{"formula": "Bi2Te3 (hexagonal, R-3m, hexagonal axes, Z = 3)", "source": "experimental", "conventional cell volume [Å³]": 507}
{"formula": "InSn2I5 (anti-Tl5Se2I type, I4/mcm, Z = 4)", "source": "experimental", "conventional cell volume [Å³]": 1180}
{"formula": "MnSnPt (F-43m, Z = 4, polycrystal)", "source": "experimental", "conventional cell volume [Å³]": 246}
{"formula": "ZnBr2 (HgI2 type (C13), tetragonal, P42/nmc, Z = 2)", "source": "experimental", "conventional cell volume [Å³]": 171}
{"formula": "Ni2MnIn (L2_1, Fm-3m, 16 atoms per cell)", "source": "experimental", "conventional cell volume [Å³]": 223}
{"formula": "BPO4 (I-4, Z = 2, diffraction)", "source": "experimental", "conventional cell volume [Å³]": 125}
{"formula": "CuInSe2 (chalcopyrite, I-42d, 16 atoms per cell)", "source": "experimental", "conventional cell volume [Å³]": 384}
{"formula": "BiOCl (bismoclite, P4/nmm, Z = 2, X-ray diffraction)", "source": "experimental", "conventional cell volume [Å³]": 112}
{"formula": "Ca (fcc, Fm-3m, 4 atoms per cell)", "source": "experimental", "conventional cell volume [Å³]": 172}
{"formula": "OsSi (cubic, P213, Z = 4)", "source": "experimental", "conventional cell volume [Å³]": 106}
{"formula": "C6H5ON2SF3 (Pnma, Z = 4, diffraction)", "source": "experimental", "conventional cell volume [Å³]": 825}
{"formula": "NaI (Fm-3m, 8 atoms per cell, 300 K)", "source": "experimental", "conventional cell volume [Å³]": 270}
{"formula": "H8PdC6Br2N4Cl4 (C2/c, 100 atoms per cell, 295 K, diffraction)", "source": "experimental", "conventional cell volume [Å³]": 1560}
{"formula": "CoC6O4N5H13Cl2 (P-1, 62 atoms per cell, 298 K, diffraction)", "source": "experimental", "conventional cell volume [Å³]": 620}
{"formula": "AlP (zinc blende, F-43m, 8 atoms per cell)", "source": "experimental", "conventional cell volume [Å³]": 159}
{"formula": "EuS (NaCl type, Fm-3m, Z = 4, 298 K)", "source": "experimental", "conventional cell volume [Å³]": 213}
{"formula": "ZrPtGe (Pnma, 12 atoms per cell, powder XRD)", "source": "experimental", "conventional cell volume [Å³]": 203}
{"formula": "ZrHg3Se2Br6 (P21/c, 24 atoms per cell, diffraction)", "source": "experimental", "conventional cell volume [Å³]": 717}
{"formula": "H2C3SN (P21/c, 28 atoms per cell, 293 K, diffraction)", "source": "experimental", "conventional cell volume [Å³]": 352}
{"formula": "Mg2Ni (hexagonal, P6222, 18 atoms per cell)", "source": "experimental", "conventional cell volume [Å³]": 308}
{"formula": "ErPdBi (F-43m, Z = 4, 300 K, powder X-ray diffraction)", "source": "experimental", "conventional cell volume [Å³]": 287}
{"formula": "InGaS3 (hexagonal, P65, 30 atoms per cell, single crystal, 100 K, single-crystal X-ray diffraction)", "source": "experimental", "conventional cell volume [Å³]": 675}
{"formula": "GdI3 (BiI3 type, R-3, hexagonal axes, Z = 6, X-ray powder diffraction)", "source": "experimental", "conventional cell volume [Å³]": 1030}
{"formula": "C9H8N2O (P21, 40 atoms per cell, 130 K, diffraction)", "source": "experimental", "conventional cell volume [Å³]": 367}